Calculated properties

According to r²SCAN, Am3CuGeS7 (P63) has a saturation magnetization of 0.81 T and a P(E_F) of 100 %.
At the r2SCAN+rVV10 level, the (11-1) NiHg2K2Br8 surface (C2/m) shows a surface ionisation potential from a semi-local functional of 5.77 eV and a CBM depth below vacuum (semi-local functional) of 4.55 eV.
At the r2SCAN with spin–orbit coupling level, AuPt2Ni (R-3m) shows a MAE per unit volume of 3.25 MJ/m³, a MAE of 1.2 meV per magnetic atom, a magnetic anisotropy field H_K of 26 T, a dimensionless magnetic hardness (κ) of 6.36, a theoretical maximum energy product of 20 kJ/m³ and a spin-only saturation magnetization μ₀M_s of 0.32 T.
At the HSE level, HfSnB2O6 (R-3) shows a computed VBM–CBM gap of 4.86 eV.
At the r²SCAN level, ZnNdAsO (P4/nmm) (temperature: 300 K) shows a median heat-carrier speed in the least thermally conductive direction of 1.9 km/s and a median heat-carrier lifetime in the least thermally conductive direction of 41 ps.
At the r2SCAN+rVV10 level, SnBiCsSe4 (P21/m) shows an E above hull of 36 meV per atom, a cohesive energy of 3.22 eV per atom, a crystallographic density D_x of 5.50 g cm⁻³ and a heat of formation with spin-orbit effects included of -0.662 eV per atom.
At the HISS level, chalcopyrite InAgSe2 shows a computed VBM–CBM gap of 1.42 eV. Experiment gives it a band gap of 1.25 eV (chalcopyrite).
According to DFT-LDA, Bi2Li4Ba (R-3m) has a hole effective mass (harmonic mean over directions) of 0.181 m_e.
At the LC-ωPBE level, CuBaTeF (P4/nmm) (r²SCAN-relaxed geometry) shows a computed E_g^dir of 6.23 eV. In the lab, it shows a band gap of 2.3 eV.
According to GGA-PBEsol, CaMg5As4 (P-3m1) (+2% biaxial strain in the (0001) plane, other dimensions held) has an effective mass of electrons of 0.35 m_e.
At the r²SCAN level, Ga2InCa3 (P4/mmm) shows a wavelength of the reflectance dip of 480 nm and a reflectivity at the dip wavelength of 46 %.
At the r²SCAN level, Re2Ra3O9 (R-3m) shows a Re magnetic moment of 0.38 μ_B.
According to r²SCAN, ZnCuLaGe2 (I-4m2) has a Fermi-level DOS projected onto La 5d orbitals (per eV per La atom) of 0.50, a Fermi-level DOS projected onto La 4f orbitals (per eV per La atom) of 0.13, a Fermi-level DOS projected onto Cu 3d orbitals (per eV per Cu atom) of 0.097, a Fermi-level DOS projected onto Zn 3d orbitals (per eV per Zn atom) of 0.013, a Fermi-level DOS projected onto Ge 4s orbitals (per eV per Ge atom) of 0.035 and a Fermi-level DOS projected onto Ge 4p orbitals (per eV per Ge atom) of 0.23.
At the HSE12 level, MoV2O8 (Cmm2) shows a computed E_g (direct) of 3.087 eV.
According to r2SCAN with spin–orbit coupling, hole-type charge carriers in HfSiSe (P4/nmm) (remark: The undoped crystal's own electrons and holes change the coefficient by 10 μV/K or more up to 10²¹ per cm³ at 300 K, up to 10²¹ at 600 K and up to 10²¹ at 900 K, and the second set's often at heavier doping and lower temperature too. Those values, of which some even have their sign reversed, hang on the overlap, and on giving electrons and holes the same relaxation time. r2SCAN can close a real gap. HSE06 gives these bands no gap) has a Seebeck coefficient at 300 K and a carrier concentration of 1e+18 cm⁻³ of -4 μV K⁻¹ and a Seebeck coefficient at 300 K and a carrier concentration of 1e+19 cm⁻³ of -4 μV K⁻¹.
At the r2SCAN+rVV10 level, an I4/mmm Hf3Te2(001)/P-3m1 AgScSe2(10-12) junction (remark: this method failed a lab check: work of separation) shows an ideal work of separation of 0.34 J/m².